Computed values

orthorhombic yttrium indate | r²SCANh | volume 12.8 Å³ per atom; vs experimental value: YInO3 (P63cm): volume = 13.86 Å³/atom (diffraction)